r²SCAN run on rhombohedral Sb finished: Drude plasma energy (mean over directions) = 2.432 eV, Drude plasma energy (in the basal plane) = 2.748 eV, Drude plasma energy (along c) = 1.624 eV, resistivity times mean free path, ρλ (mean over directions) = 76.15 10⁻¹⁶ Ω m², resistivity times mean free path, ρλ (in the basal plane) = 60.93 10⁻¹⁶ Ω m², resistivity times mean free path, ρλ (along c) = 152.2 10⁻¹⁶ Ω m²
GGA-PBEsol run on PtCu3 (Pm-3m), at 3 GPa finished: Drude plasma energy (mean over directions) = 6.674 eV, resistivity times mean free path, ρλ (mean over directions) = 8.501 10⁻¹⁶ Ω m²
GGA-PBEsol run on TiNbMo2 (Fm-3m) finished: Drude plasma energy (mean over directions) = 7.824 eV, resistivity times mean free path, ρλ (mean over directions) = 5.175 10⁻¹⁶ Ω m², Poisson's ratio (Hill average) = 0.395, longitudinal speed of sound in a polycrystal = 5.558 km/s, transverse speed of sound in a polycrystal = 2.319 km/s, elastic Debye temperature = 311.2 K
GGA-PBEsol run on body-centered tetragonal In, +4.5% shear deformation between [001] and [100] (remark: doubtful: the k-mesh, or the interpolation on it, may be too coarse) finished: Drude plasma energy (mean over directions) = 10.80 eV, resistivity times mean free path, ρλ (mean over directions) = 6.910 10⁻¹⁶ Ω m² [experimental value: unstrained In (I4/mmm): plasma energy 10.9 eV (unrestricted Drude plus two-Lorentz fit)]